Crystal	Space group	Case	expt.	Functional	Volume per atom [Å³/atom]
rock-salt ZrC	-	under 2 GPa	ZrC (Fm-3m) at ambient pressure: volume = 12.98 Å³/atom (298 K, diffraction)	MACE-MPA-0 (machine-learned potential)	13.1
NdY2O3Br3	P-3m1	-	-	r2SCAN+rVV10	21.5